Task: estimate the r²SCAN+D3(BJ) result for a neutral Na vacancy in NaIO3 in Pnma (40-atom cell).
Answer: net μ_spin per cell 1 Bohr magnetons and highest spin magnetic moment among all atomic sites 0.450 Bohr magnetons

Q: What does DFT (PBEsol) give for GaBe2Ta3C in Fd-3m?
A: The calculated bandgap energy is 0.0 eV.

Task: estimate the HSE06 hybrid DFT result for AsSe2 in C2.
Answer: calculated smallest direct gap 1.98 eV

Task: estimate the r2SCAN meta-GGA result for a (110)-oriented antiperovskite manganese copper nitride surface (outermost layer half a plane of Mn, subsurface MnCuN).
Answer: work function 3.5 eV

Task: estimate the HSE06 hybrid DFT result for Mo2NbZrGe2 in Pmn2_1.
Answer: cell volume per atom 17 Å³/atom

Q: What does r2SCAN meta-GGA give for RuMoNb4 in P4/mmm?
A: The elastic stiffness C11 is 351 GPa, the elastic stiffness C12 is 168 GPa, the elastic stiffness C13 is 147 GPa, the elastic stiffness C33 is 338 GPa, the elastic stiffness C44 is 70.3 GPa and the elastic stiffness C66 is 65.8 GPa.

Task: estimate the r²SCAN+rVV10 with HSE06 band edges result for Zr_La in ZnMgLa2Te5 in Cmc2_1 (site 4a at 0 0.13 0.38).
Answer: number of unpaired electrons in the +1 charge state 0.00 and number of unpaired electrons in the 0 charge state 1

Task: estimate the DFT (PBEsol) result for Pd2Si in P63/mmc (on the lattice of Co2Si).
Answer: electronic density of states near the Fermi level (within about 0.2 eV) 0.314 states/eV per atom

Q: What does r²SCAN with spin–orbit coupling give for holes in Sn2Te5 in C2/m (remark: The undoped crystal's own electrons and holes change the coefficient by 10 μV/K or more up to 10¹⁸ per cm³ at 300 K, up to 10¹⁹ at 600 K and up to 10¹⁹ at 900 K, and the second set's often at heavier doping and lower temperature too. Those values hang on the gap, and on giving electrons and holes the same relaxation time. r2SCAN usually makes a gap too narrow. HSE06 gives these bands a gap of 0.32 eV)?
A: The S at carrier concentration 1e+18 cm⁻³ and T = 900 K is 65 μV/K, the S at carrier concentration 1e+19 cm⁻³ and T = 900 K is 133 μV/K, the S at carrier concentration 1e+20 cm⁻³ and T = 900 K is 134 μV/K and the S at carrier concentration 1e+21 cm⁻³ and T = 900 K is 94 μV/K.

Task: estimate the DFT (PBEsol) result for InAl3GaBP6 in Cm (remark: doubtful: the cell and its end members may not have kept one structure).
Answer: ΔE_mix vs. Cm GaAl4BP6 and Cm GaIn4BP6 18.83 meV atom⁻¹

Q: What does r²SCAN+rVV10 shifted to the HSE06 gap give for Fr4PoS in P4/mmm?
A: The n(E ⊥ c) at 589 nm is 2.21 and the index of refraction along c at a wavelength of 589 nm is 2.24.

Q: What does HSE06 hybrid DFT give for Cr_Zn in ZnCaSrP2 in Cmc2_1?
A: The trap level E_t − E_v (−/0) is 0.65 eV and the trap depth E_c − E_t (−/0) is 0.36 eV.

Task: estimate the r2SCAN meta-GGA result for Al8ZrSc3 in R3m.
Answer: bulk modulus B_0 102 GPa

Q: What does PBEsol+DMFT at 600 K with no U on the anions and a fixed double counting give for NiTaCu2S4 in P-42m (double counting: fixed, bands: pbesol, kelvin: 600)?
A: The magnetic-ion PDOS normalized to the total DOS at the poorer DMFT gap edge (0 when the gap is absent or determined by a wide band) is 24 %.

Task: estimate the HSE06 hybrid DFT result for Ce2TlLiS4 in Cmcm.
Answer: calculated bandgap energy 2.4 eV

Task: estimate the HSE06 hybrid DFT result for rhombohedral lanthanum aluminate in R-3c (+2.4% uniaxial strain along [1-100]).
Answer: calculated direct gap E_g,dir 5.002 eV
When unstrained LaAlO3 (perovskite, R-3c) is measured, the band gap is 5.6 eV.

Q: What does r2SCAN meta-GGA give for AlZnAsS in Pmm2?
A: The DOS effective mass of electrons m_de is 0.29 m_0, the m*_DOS,h is 0.86 m_0, the minimum energy separation to the next conduction band for states near the CBM is 1.11 eV, the smallest principal value of the conduction-band effective mass tensor is 0.24 m_0, the heaviest principal electron mass is 0.39 m_0 and the splitting between the spin-up and spin-down conduction band minima is 0.00 eV.

Q: What does HSE12s give for Y_Pt (next to 6 Te) in mitrofanovite Pt3Te4 (1 in 21)?
A: The electronic density of states near the Fermi level (within about 0.4 eV) is 0.308 states/eV per atom.

Q: What does GW (G₀W₀@PBEsol) give for α-aluminum hydride (at 5 GPa)?
A: The calculated bandgap energy is 4.6 eV.
Experimentally, AlH3 (R-3c) at ambient pressure has an optical gap of 3.72 eV (powder, UV-vis diffuse reflectance absorption edge).

Task: estimate the HSE06 with spin–orbit coupling result for In3ZnAsTe4 in P1.
Answer: intrinsic σ/τ at 600 K 2.5e-05 ×10¹⁸ per Ω m s and intrinsic σ/τ at 900 K 0.0023 ×10¹⁸ per Ω m s

Q: What does optB88-vdW give for SiO2 in C2221 (+3% uniaxial strain along [001])?
A: The E_strained − E_unstrained is 2.786 meV atom⁻¹ and the axial stress under uniaxial loading (tensile positive) is 1.726 GPa.

Q: What does r²SCAN+rVV10 give for a hcp Tl(10-11)/rhombohedral CdCl2(0001) stack (remark: this method failed a lab check: work of separation)?
A: The work of separation (WoS) is 0.272 J/m².

Q: What does r²SCAN+rVV10, with independent particles give for Fe2Si in P-3m1?
A: The k_film(365 nm) is 2.67 and the n_film(365 nm) is 2.34.

Q: What does r²SCAN+rVV10 give for Sr2InTeSe5 in Cmc21?
A: The V_zz at the In nucleus is -2.39 ×10²¹ V/m², the indium electric field gradient (EFG) asymmetry parameter is 0.52, the unsigned quadrupole coupling constant (QCC) of In is 44.6 MHz, the highest ν_NQR(In) is 7.28 MHz, the V_zz at the Te nucleus is -56.0 ×10²¹ V/m² and the tellurium electric field gradient (EFG) asymmetry parameter is 0.06.